orthorhombic NiRhMo$_2$ in Pmmm, no. 47
functional: DFT-PBEsol
lowest optical phonon frequency at Γ (imaginary shown as negative): 131.1 cm-1
coefficient of linear expansion at 300 K averaged over the three principal axes: 7.527 ppm/°C
macroscopic Grüneisen parameter at 300 K: 2.146
C$_p$ at 300 K: 97.16 J/(mol K)
absolute entropy at 298.15 K: 123.52 J/(mol K)

tetragonal Mg$_3$BN$_3$ in P4/mmm, no. 123, at 5 GPa
functional: PET-OMAD-S (machine-learned potential)
lowest optical phonon frequency at Γ (imaginary shown as negative): 161.8 cm-1
coefficient of linear expansion at 300 K averaged over the three principal axes: 10.10 ppm/°C
linear thermal expansivity normal to the c-axis at 300 K: 12.62 ppm/°C
linear expansion coefficient α$_{∥c}$ at 300 K: 5.055 ppm/°C
macroscopic Grüneisen parameter at 300 K: 1.435
C$_p$ at 300 K: 122.85 J/(mol K)

Hf3TiCN3 in Pmmm
functional: DFT (r2SCAN)
lowest optical phonon frequency at Γ (imaginary shown as negative): 120.1 cm-1
coefficient of linear expansion at 300 K averaged over the three principal axes: 6.653 ppm/°C
macroscopic Grüneisen parameter at 300 K: 1.922
C$_p$ at 300 K: 157.84 J/(mol K)
absolute entropy at 298.15 K: 163.20 J/(mol K)

tetragonal MoBaO$_4$ in I4$_1$/amd, no. 141
functional: DFT (r2SCAN)
lowest optical phonon frequency at Γ (imaginary shown as negative): 54.43 cm-1
coefficient of linear expansion at 300 K averaged over the three principal axes: 4.169 ppm/°C
macroscopic Grüneisen parameter at 300 K: 0.415
C$_p$ at 300 K: 116.52 J/(mol K)
absolute entropy at 298.15 K: 156.96 J/(mol K)
lab value: MoBaO4 (I41/a): linear thermal expansion coefficient = 8.53 10⁻⁶/K (powder, 298 to 1273 K, high-temperature X-ray diffraction), heat capacity = 114.7 J/(mol K) (298 K), standard entropy = 36.3 cal/(mol K) (298 K)

tetragonal PdHf$_2$ in I4/mmm, no. 139
functional: PET-OMAD-S (machine-learned potential)
lowest optical phonon frequency at Γ (imaginary shown as negative): 106.3 cm-1
coefficient of linear expansion at 300 K averaged over the three principal axes: 10.40 ppm/°C
macroscopic Grüneisen parameter at 300 K: 1.954
C$_p$ at 300 K: 74.37 J/(mol K)
absolute entropy at 298.15 K: 129.18 J/(mol K)

orthorhombic HfGeSi$_2$O$_8$ in Immm, no. 71
functional: PET-OMAD-S (machine-learned potential)
lowest optical phonon frequency at Γ (imaginary shown as negative): 30.43 cm-1
coefficient of linear expansion at 300 K averaged over the three principal axes: 4.665 ppm/°C
macroscopic Grüneisen parameter at 300 K: 1.166
C$_p$ at 300 K: 204.1 J/(mol K)
absolute entropy at 298.15 K: 169.3 J/(mol K)

tetragonal Ag$_2$RhMg$_3$ in P4/mmm, no. 123
functional: PET-OMAD-S (machine-learned potential)
lowest optical phonon frequency at Γ (imaginary shown as negative): 80.16 cm-1
coefficient of linear expansion at 300 K averaged over the three principal axes: 18.92 ppm/°C
macroscopic Grüneisen parameter at 300 K: 1.904
C$_p$ at 300 K: 144.42 J/(mol K)
absolute entropy at 298.15 K: 206.64 J/(mol K)

rhombohedral Cu in R-3m, no. 166
functional: PET-OMAD-S (machine-learned potential)
lowest optical phonon frequency at Γ (imaginary shown as negative): 92.64 cm-1
coefficient of linear expansion at 300 K averaged over the three principal axes: 15.62 ppm/°C
linear thermal expansivity normal to the c-axis at 300 K: 14.96 ppm/°C
linear expansion coefficient α$_{∥c}$ at 300 K: 16.95 ppm/°C
macroscopic Grüneisen parameter at 300 K: 2.066
C$_p$ at 300 K: 24.20 J/(mol K)
lab value: Cu (Fm-3m): linear thermal expansion coefficient = 16.7 10⁻⁶/K (298 K), Grüneisen parameter = 1.96 (derived from expansion, compressibility and heat capacity); Cu (cubic, Fm-3m): linear thermal expansion coefficient = 17 10⁻⁶/K (298 K); Cu (fcc, Fm-3m): heat capacity = 24.5 J/(mol K) (293 K); Cu (phase not stated): linear thermal expansion coefficient = 16.5 10⁻⁶/K (nominal average)

herzenbergite (SnS), at 4.5 GPa
functional: DFT-PBEsol
lowest optical phonon frequency at Γ (imaginary shown as negative): 34.19 cm-1
coefficient of linear expansion at 300 K averaged over the three principal axes: 10.01 ppm/°C
macroscopic Grüneisen parameter at 300 K: 1.040
C$_p$ at 300 K: 47.68 J/(mol K)
absolute entropy at 298.15 K: 73.96 J/(mol K)
lab value: SnS (Pnma) at ambient pressure: heat capacity = 49.25 J/(mol K) (298 K), standard entropy = 77 J/(mol K) (298 K, marked uncertain); SnS (α, Pnma) at ambient pressure: linear thermal expansion coefficient = 14.1 10⁻⁶/K (300 K, average over axes)

trigonal Al$_2$InPAs$_2$ in P3m1, no. 156
functional: DFT-PBEsol
lowest optical phonon frequency at Γ (imaginary shown as negative): 46.94 cm-1
coefficient of linear expansion at 300 K averaged over the three principal axes: 3.555 ppm/°C
linear thermal expansivity normal to the c-axis at 300 K: 3.356 ppm/°C
linear expansion coefficient α$_{∥c}$ at 300 K: 3.951 ppm/°C
macroscopic Grüneisen parameter at 300 K: 0.476
C$_p$ at 300 K: 134.16 J/(mol K)

TaMoCo2 in Cmmm
functional: DFT (r2SCAN)
lowest optical phonon frequency at Γ (imaginary shown as negative): 63.04 cm-1
coefficient of linear expansion at 300 K averaged over the three principal axes: 7.869 ppm/°C
macroscopic Grüneisen parameter at 300 K: 2.010
C$_p$ at 300 K: 97.40 J/(mol K)
absolute entropy at 298.15 K: 129.44 J/(mol K)

CuGaSTe in I212121
functional: PET-OMAD-S (machine-learned potential)
lowest optical phonon frequency at Γ (imaginary shown as negative): 52.06 cm-1
coefficient of linear expansion at 300 K averaged over the three principal axes: 7.929 ppm/°C
macroscopic Grüneisen parameter at 300 K: 0.885
C$_p$ at 300 K: 94.12 J/(mol K)
absolute entropy at 298.15 K: 144.12 J/(mol K)